Task: estimate the r²SCAN result for Sr3Ni2Si3 (Cmcm, No. 63).
Answer: interband imaginary permittivity ε″ at 0.5 eV 49, interband imaginary permittivity ε″ at 0.75 eV 30, interband imaginary permittivity ε″ at 1 eV 20, interband imaginary permittivity ε″ at 1.25 eV 16, interband imaginary permittivity ε″ at 1.5 eV 11 and interband imaginary permittivity ε″ at 2 eV 9.9

Task: estimate the r²SCAN with HSE06 band edges result for a F dopant on a S site in SrMg2S3 (P-3m1, No. 164) (Wyckoff position 2d (1/3, 2/3, 0.8), most favorable growth conditions for the defect).
Answer: defect formation energy with E_F halfway between the VBM and CBM -0.17 eV

Q: What does r²SCAN+rVV10 give for YAgTeSe (Cmm2)?
A: The mean force-constant self-term for Ag is 36 N/m, the mean force-constant self-term for Y is 101 N/m, the mean force-constant self-term for Te is 102 N/m and the mean force-constant self-term for Se is 88 N/m.

Task: estimate the r²SCAN+rVV10 result for Tl2AuBr4 (P4/mmm, No. 123).
Answer: unsigned on-site spin magnetic moment (Au, w/ SOC) 0.32 Bohr magnetons

Q: What does MACE-MPA-0+D3(BJ) (machine-learned potential) give for Sr3ZnN2O (P4/mmm)?
A: The Voigt–Reuss–Hill shear modulus is 36.88 GPa, the Young's modulus (Voigt–Reuss–Hill average) is 94.56 GPa, the elastic stiffness constant C11 is 124.8 GPa, the elastic stiffness constant C12 is 38.59 GPa, the elastic stiffness constant C13 is 36.91 GPa and the elastic stiffness constant C33 is 184.9 GPa.

Q: What does r²SCAN give for Ti5Ni3 (P4/mmm)?
A: The lowest optical phonon frequency at Γ (imaginary shown as negative) is 80.38 cm^-1.

Q: What does r²SCAN give for orthorhombic PMW (at 300 kelvin)?
A: The median MFP of heat-carrying phonons is 6.7 nm, the κ-weighted median phonon speed is 2.1 km/s and the median relaxation time of heat-carrying phonons is 4.6 ps.

Q: What does r²SCAN give for IrZn2Al (I4/mmm, No. 139)?
A: The absolute value of eQV_zz/h at the aluminum nucleus is 12.9 MHz and the highest ν_NQR(Al) is 3.86 MHz.

Q: What does r²SCAN+U give for InVO(PO4) (P-1, No. 2)?
A: The absolute value of eQV_zz/h at the vanadium nucleus is 10.4 MHz, the highest ν_NQR(V) is 2.24 MHz, the P-site V_zz is -0.46 ×10²¹ V/m² and the EFG asymmetry parameter η at the P site is 0.90.

Task: estimate the r²SCAN+U+rVV10 result for struvite-type NH4NiPO4·6H2O.
Answer: magnetic polarization J 0.10 T

Q: What does vdW-DF2 give for Ta3W5 (Im-3m, No. 229)?
A: The lowest optical phonon frequency at Γ (imaginary shown as negative) is 129.4 cm^-1.

Task: estimate the r²SCAN result for CaAgZn (Imm2, No. 44).
Answer: hyperbolic bandwidth 0.00 eV and mean imaginary dielectric constant ε₂ due to interband transitions at wavelengths of 800 to 2500 nm 33

Q: What does r²SCAN+rVV10 give for monoclinic CuAl(11-2) on top of orthorhombic K2PtS2(011) (remark: this method failed a lab check: work of separation)?
A: The work of separation W_sep is 0.81 J/m^2.

Task: estimate the r²SCAN+U result for Sr3Fe2GaO9 (P-3m1, No. 164).
Answer: elastic constant C11 280 GPa, elastic constant C12 92.2 GPa, elastic constant C13 85.4 GPa, elastic constant C33 291 GPa, elastic constant C44 90.6 GPa and elastic constant C14 10.8 GPa

Q: What does SCAN give for a two-dimensional crystal of SnSeTe (remark: doubtful: it includes the strain energy of another functional's geometry)?
A: The formation energy per atom is -0.14 eV/atom.

Task: estimate the WC result for Ni3Fe (Pmmm).
Answer: density of states within about 0.2 eV of the Fermi energy 1.032 states/eV per atom, Fermi-surface average of v_F 2.663 10⁵ m/s, spin polarisation near the Fermi level -67.44 % and largest atomic spin magnetic moment 2.717 Bohr magnetons
In the lab, Ni3Fe (Pm-3m) shows an ordered moment of 2.75 μB (for Fe, neutron diffraction).